K$_{2}$CdSb(SH)S$_{3}$ [P$\bar{1}$, No. 2] was studied in r2SCAN+rVV10, where its distance to the convex hull equals 0.0 meV atom⁻¹, its cohesive energy equals 3.17 eV atom⁻¹, its calculated density equals 3.20 g/cm3 and its ΔE$_{f}$ with SOC equals -0.875 eV atom⁻¹. B3 beryllium selenide was studied in HSE, where its calculated bandgap energy equals 3.49 eV. Experimentally, it has a band gap of 4.0 eV. Within r2SCAN+SOC, FeNi$_{6}$Cu [P4/mmm, No. 123] is found to have a near-Fermi-level density of states (DOS, window half-width ≈ 0.2 eV) of 0.754 states/eV per atom, a largest on-site spin moment of 3.075 Bohr magnetons and a maximum absolute local orbital moment of 0.050 Bohr magnetons. Within r2SCAN+U, Rb2NiPt2O6 [C2/m] is found to have a VB effective density of states at 300 K of 8.5e+20 per cm³, a valence-band separation E$_{v1}$ − E$_{v2}$ within the VBM spin channel of 0.00 eV and a magnitude of the VBM offset between spin channels of 0.04 eV. MnGeF$_{6}$ [Fm$\bar{3}$m, No. 225] was studied in r2SCAN+U, where its calculated density equals 3.38 g/cm3. NiIn$_{2}$SnTe [P4/mmm, No. 123] was studied in r2SCAN+rVV10, where its principal EFG component V$_{zz}$ at the Ni site equals 3.14 ×10²¹ V/m², its electric field gradient asymmetry η at the nickel nucleus equals 0.00, its absolute value of eQV_zz/h at the nickel nucleus equals 12.3 MHz, its highest zero-field quadrupole resonance frequency of the Ni nuclei equals 6.15 MHz, its principal EFG component V$_{zz}$ at the In site equals -33.5 ×10²¹ V/m² and its electric field gradient asymmetry η at the indium nucleus equals 0.02. Within r²SCAN, Ca$_{2}$AuZn$_{3}$Ge$_{4}$ [P$\bar{4}$m2, No. 115] is found to have an average net Bader charge per Ca atom of 1.43 e, an average net Bader charge per Au atom of -0.85 e, an average net Bader charge per Zn atom of 0.06 e and an average net Bader charge per Ge atom of -0.55 e. gallium sesquiselenide (Ga$_{2}$Se$_{3}$) [Pnma, No. 62] (keeping the Sb$_{2}$Se$_{3}$ lattice) was studied in r2SCAN+rVV10, where its average nearest-neighbour interatomic distance equals 2.396 angstrom and its avg. 1NN shell distance (Ga site) equals 2.547 angstrom. Within r2SCAN with HSE06 band edges, interstitial O in Nb2P4O15 [P21] (remark: further charges may be stable) is found to have a zero-phonon energy for electron capture at a centre of charge +1 of 3.10 eV, a Franck–Condon shift for electron capture at charge +1 of 1.52 eV, an average phonon energy for electron capture in charge state +1 of 90 meV, a lower-bound Huang-Rhys factor for capture of an electron by the defect with charge +1 of 16.9, a classical barrier for electron capture by multiphonon emission at a center of charge +1 of 0.41 eV and a peak emission energy E$_{em}$ for electron capture at charge +1 (if radiative) of 1.57 eV. Within r²SCAN, Ca$_{3}$NiP$_{4}$ [Immm, No. 71] is found to have a CIELAB lightness L* of 63, a color coordinate a* of 4, a colour coordinate b* of 2 and a C*$_{ab}$ of 4. Within r²SCAN, Li$_{3}$DySb$_{2}$ [P$\bar{3}$m1, No. 164] is found to have an Im ε$_{inter}$ at ħω = 3 eV of 13 and an Im ε$_{inter}$ at ħω = 5 eV of 11. Interstitial Hf in Hf7ZrO16 [P-1] (in the growth that favours it most) was studied in r2SCAN with HSE06 band edges (remark: further charges may be stable), where its formation energy for E$_{F}$ in the middle of the band gap equals 0.98 eV. Within r²SCAN, dilithium tungstate-I is found to have a C11 of 70.1 GPa, a C12 of 40.0 GPa, a C13 of 26.6 GPa, a C33 of 94.1 GPa, a C44 of 17.8 GPa and a C14 of 0.4 GPa. Tl$_{3}$NbSe$_{4}$ [I$\bar{4}$3m, No. 217] was studied in TPSSh, where its calculated E$_{g}$^dir equals 2.630 eV. SrYAuTe$_{2}$S [Cmcm, No. 63] was studied in r2SCAN+rVV10, where its band center ε_5p − E$_{VBM}$ of occupied Te states equals -2.52 eV, its 3p-projected electron count per S site in the occupied bands equals 4.9 and its band center ε_3p − E$_{VBM}$ of occupied S states equals -3.69 eV. Within r²SCAN, norbergite (Mg$_{3}$SiO$_{4}$F$_{2}$) is found to have a u$_{rms}$(O) along a at 298 K of 0.075 angstrom, a root mean square displacement (RMSD) of O along the crystallographic b axis at 298 K of 0.074 angstrom, a 298 K rms displacement ⟨u_c²⟩^(1/2) of oxygen atoms of 0.068 angstrom, a u$_{rms}$(F) along a at 298 K of 0.081 angstrom, a root mean square displacement (RMSD) of F along the crystallographic b axis at 298 K of 0.089 angstrom and a 298 K rms displacement ⟨u_c²⟩^(1/2) of fluorine atoms of 0.087 angstrom. Ti$_{2}$CoAl$_{3}$ [R$\bar{3}$m, No. 166] (under 2 GPa) was studied in MS-PBEl, where its volume equals 14.6 Å^3/atom. Within r2SCAN+rVV10, Mg$_{3}$(TeO$_{3}$)$_{2}$Cl$_{2}$ [C2/m, No. 12] (remark: elastically unstable) is found to have a C11 of 125 GPa, a C12 of 25.9 GPa, a C13 of 31.2 GPa, a C22 of 161 GPa, a C23 of 9.3 GPa and a C33 of 28.3 GPa. Cs$_{2}$PtICl$_{3}$ [Amm2, No. 38] was studied in r2SCAN + SOC, where its hole-band spin splitting equals 9 meV, its k-linear spin-splitting coefficient of the valence band equals 0.10 eV Å and its SOC-induced conduction-band spin splitting equals 0.00 meV. Ti3P-type Nb$_{3}$Si [P4$_{2}$/n, No. 86] was studied in GGA-PBEsol, where its temperature coefficient of resistivity at 300 K equals 0.37 % per K, its 77 K resistivity equals 16 μΩ·cm, its electrical resistivity ρ at 300 K of a 8 nm wire oriented along the most favourable of the three axes equals 140 μΩ·cm, its electronic mean free path λ at T = 300 K weighted by contribution to the current equals 2.7 nm, its Drude lifetime τ$_{D}$ at T = 300 K equals 9.8 fs and its κ$_{el}$ at 300 K from the Wiedemann–Franz relation equals 6.6 W/m-K. An Al$_{i}$ center in Ag$_{3}$Cu$_{3}$P$_{2}$S$_{8}$ [P1, No. 1] was studied in r2SCAN, against HSE06's band edges, where its donor level below the CBM equals 1.38 eV, its acceptor transition level relative to the valence band maximum equals 0.96 eV and its ionisation energy of the defect's deepest level with respect to the closer band edge equals 0.96 eV. cubic mercury difluoride was studied in r²SCAN, where its band gap pressure coefficient equals 0.5 meV/GPa, its calculated derivative of the band gap with respect to ln V equals -0.06 eV, its calculated direct band gap deformation potential ∂E$_{g}$,dir/∂ln V equals -0.06 eV and its bulk modulus of elasticity equals 106 GPa. When it is measured, the bulk modulus is 94.4 GPa (powder, high-pressure X-ray diffraction). Ho$_{4}$RuBr$_{5}$ [P4$_{2}$/nnm, No. 134] was studied in r2SCAN+rVV10, where its average net Bader charge per Ho atom equals 1.57 e, its average net Bader charge per Ru atom equals -2.46 e and its average net Bader charge per Br atom equals -0.76 e. Within r2SCAN+rVV10, amorphous Zn62In38 oxide (remark: a learned potential made the glass) is found to have a Cahill minimum lattice thermal conductivity at 300 K of 0.90 W/m-K, a Cahill-Pohl minimum thermal conductivity at high temperature of 1.0 W/m-K, a longitudinal sound velocity of 4.93 km/s and a transverse sound velocity of 2.43 km/s. Within r²SCAN, LaIrAl$_{11}$ [C2/m, No. 12] is found to have a ρ × λ (worst axis) of 18.6 ×10⁻¹⁶ Ω m². Within WC, Sn7STe6 [R-3m] (on the lattice of Pb7STe6) (remark: doubtful: the gap is so narrow that the bands may be crossed or inverted) is found to have a calculated bandgap energy of 0.10 eV. A neutral V$_{F}$ center in Na$_{3}$PoF [Pm$\bar{3}$m, No. 221] (40-atom host supercell) was studied in LDA (remark: doubtful), where its total spin moment per cell equals 0.000 Bohr magnetons and its largest on-site spin moment equals 0.000 Bohr magnetons. SrOF [C2/m] was studied in r2SCAN+D3(BJ), where its enthalpy of formation equals -3.21 eV atom⁻¹. Within r2SCAN + SOC, holes in Sr$_{3}$WN$_{4}$ [Pmn2$_{1}$, No. 31] is found to have a maximum power factor divided by relaxation time at 300 K with a Seebeck coefficient magnitude of at least 100 μV/K of 7.0 ×10¹⁰ W/(m K² s). SrCuF$_{4}$ [I4/mcm, No. 140] (T/K = 300) was studied in r²SCAN, where its κ$_{lat}$ equals 3.7 W/m-K, its lattice thermal conductivity κ$_{pure}$ of isotopically pure material equals 3.7 W/m-K, its lattice thermal conductivity at a grain size of 100 nm equals 2.7 W/m-K, its lattice contribution to the thermal diffusivity equals 1.4 mm²/s, its volumetric heat capacity at constant volume equals 2.55 MJ/(m³ K) and its heat-capacity-weighted anharmonic phonon linewidth as a percentage of frequency equals 3.9. BaFeSn$_{2}$F$_{8}$ [P$\bar{1}$, No. 2] was studied in r2SCAN+U, where its net magnetic moment μ equals 0.33 Bohr magnetons per atom. Within r²SCAN, Ca$_{4}$BiO(PO$_{4}$)$_{3}$ [P2$_{1}$/m, No. 11] is found to have a volume of 12.7 Å^3/atom.